PBEsol ΔSCF, scaled to measurement gives RbLuO2 [R-3m] a predicted lowest Ce³⁺ 4f → 5d excitation energy of 2.24 eV.